crystal	space group	system	method	remark	result	measured
RbMgBiCl6	P312	at 3 GPa	HSE06+BSE	-	binding energy of the lowest zero-momentum exciton 0.941 eV; excitation energy of the lowest-lying bright excitonic state 4.045 eV; photon energy at which the absorption coefficient reaches 10 μm⁻¹ 3.902 eV; spectral reflectance at 589 nm 11.89 %; n at 589 nm 2.052	-
MnTiSe3	C2/m	-	r2SCAN	-	n(Mn 3d) per atom summed over filled states 5.3; mean energy of the filled manganese 3d states measured from the valence band edge -3.38 eV; n(Ti 3d) per atom summed over filled states 2.6; mean energy of the filled titanium 3d states measured from the valence band edge -3.11 eV; n(Se 4p) per atom summed over filled states 4.7; mean energy of the filled selenium 4p states measured from the valence band edge -3.18 eV	-
LaRhAuAl2	P4/nmm	-	r2SCAN	-	N(E_F) 0.50 per eV per atom	-
LaCo4Ni	P-6m2	-	r2SCAN	-	enthalpy of formation 0.02 eV/atom	-
Zr6CoNi	Amm2	-	r2SCAN	metallic, and in good metals electrons carry most of the heat	Pugh's ductility index (B/G) 2.83; longitudinal speed of sound 4.77 km s⁻¹; transverse sound velocity 2.33 km s⁻¹; mean sound velocity v_m 2.62 km s⁻¹; Debye temperature (Θ_D) 289 K; amorphous limit of the lattice thermal conductivity 0.72 W m⁻¹ K⁻¹	-
KAg2SbS4	I-42m	-	HSE06	-	computed smallest direct band-gap energy E_g,dir 2.07 eV	-
GaAl3N2As2	Cm	-1% biaxial strain in the (010) plane	HSE06	-	computed E_g^dir 0.837 eV	-
SnGeSSe3	P2_1/m	+3% biaxial strain in the (100) plane	r2SCAN+D3(BJ)	-	E_strain 18.58 meV/atom; mean in-plane stress (negative in compression) 4.009 GPa	-
rhombohedral perovskite KNbO3	-	-	HSE06	-	cell volume per atom 13.0 Å3/atom	KNbO3 (P4mm): volume = 12.98 Å³/atom (diffraction)
Y3Rh(010) slab	Pnma	-	r2SCAN	-	vacuum work function 2.86 eV	-
C7H2N4O4	P2_1/c	-	r2SCAN+rVV10	-	conduction-band density-of-states effective mass 3.2 m_0; effective density of states for electrons at T = 300 K 1.4e+20 per cm³; CB1–CB2 separation 0.08 eV; m_h* 4.2 m_0; valence-band density-of-states effective mass 6.7 m_0; effective DOS N_v (T = 300 K) 4.4e+20 per cm³	-
SrPtP	Pmc2_1	-	r2SCAN	-	E_above_hull 18 meV/atom; cohesive energy (E_coh) 4.86 eV/atom; ρ_calc 7.97 g/cm3; formation energy with SOC -1.224 eV/atom	-
Mn3Al	Fm-3m	-	SevenNet-l3i5 (machine-learned potential)	not the ground state; without LO-TO splitting	highest optical phonon frequency at Γ 336 cm⁻¹	-
LaPd4Al6	P-6m2	-	r2SCAN	-	average partial charge on lanthanum by Bader partitioning 1.54 e; average partial charge on palladium by Bader partitioning -2.63 e; average partial charge on aluminum by Bader partitioning 1.50 e	-
BiTi2TaO8	C2/m	-	r2SCAN	-	effective mass of electrons 2.70 m_0	-
Lu4O5	I4cm	-	r2SCAN	-	enthalpy of formation -3.53 eV/atom	-
Rb2NbSeBr3Cl2	Fmm2	-	r2SCAN	-	⟨ε_∞⟩ 3.625; direction-averaged n(0) 1.904	-
Fe5Co4Si3	Imm2	-	PBEsol	-	DOS near E_F (about ±0.4 eV) 0.631 states/eV per atom; spin polarization near the Fermi level -20.93 %; largest atomic spin magnetic moment 2.693 Bohr magnetons	-
Sr2YGaCr2O7	Ima2	-	r2SCAN+U	-	n(Y 4d) per atom summed over filled states 1.3; mean energy of the filled yttrium 4d states measured from the valence band edge -4.05 eV; n(Ga 4s) per atom summed over filled states 0.5; mean energy of the filled gallium 4s states measured from the valence band edge -6.90 eV; n(Ga 4p) per atom summed over filled states 0.8; mean energy of the filled gallium 4p states measured from the valence band edge -4.56 eV	-
hexagonal Ga2S3	P6_1	calcium-for-gallium substitution	r2SCAN, against HSE06's band edges	-	donor CTL below the CB minimum 1.96 eV	-
Rh2PdPt9	P4/mmm	-	r2SCAN+SOC	-	MCA constant -0.76 MJ/m³; magnetic anisotropy energy (MAE) -0.43 meV per magnetic atom; net spin magnetization 0.39 T	-
Ti5Ni4Zn	P4/mmm	-	r2SCAN	-	cell volume per atom 13.9 Å3/atom	-
Nd2V2O4(SeO3)4·H2O	C2/c	-	r2SCAN	-	enthalpy of formation -1.90 eV/atom	-
Y2O3	R3	-	r2SCAN	-	enthalpy of formation -3.57 eV/atom	Y2O3 (C): formation enthalpy = -1905.3 kJ/mol (298 K)
PtSe	P4_2/mmc	at 300 K	r2SCAN	-	median mean free path Λ of thermal energy carriers 180 nm; thermal-conductivity-weighted median phonon group velocity 2.3 km s⁻¹; median phonon scattering time for heat-carrying modes 70 ps	-
Ac2O3	Cmcm	-	r2SCAN	-	cell volume per atom 18.4 Å3/atom	Ac2O3 (P-3m1): volume = 18.16 Å³/atom (diffraction)
V4WMo3	Pmmm	-	r2SCAN	-	elastic modulus c44 116 GPa; elastic modulus c55 44.8 GPa; elastic modulus c66 43.8 GPa	-
PtPdAuGa	P4mm	-	OFR2	-	DOS near E_F (about ±0.4 eV) 0.278 states/eV per atom	-
SrMg2Ga2N4	Cm	at 300 K	r2SCAN	-	third-order anharmonic force in classically sampled thermal configurations as a percent of the harmonic force 16; four-phonon scattering as a percentage of all scattering of heat-carrying phonons 7; percentage of κ_lat carried by phonon coherences 2	-
Sr2La2O2Te3	C2/m	-	r2SCAN+D4	-	computed E_g^dir 1.798 eV	-
Na3Cd2OsO6	C2/m	-	r2SCAN	-	energy offset ΔE to the next same-spin valence band 0.09 eV	-
Zr3Ti2Ge3	P63/mcm	-	r2SCAN	-	electric field gradient V_zz at Zr -5.22 ×10²¹ V/m²; zirconium electric field gradient (EFG) asymmetry parameter 0.42; abs(C_Q) for Zr 22.2 MHz; maximum zirconium nuclear quadrupole resonance (NQR) frequency 6.45 MHz; electric field gradient V_zz at Ti -1.10 ×10²¹ V/m²; titanium electric field gradient (EFG) asymmetry parameter 0.00	-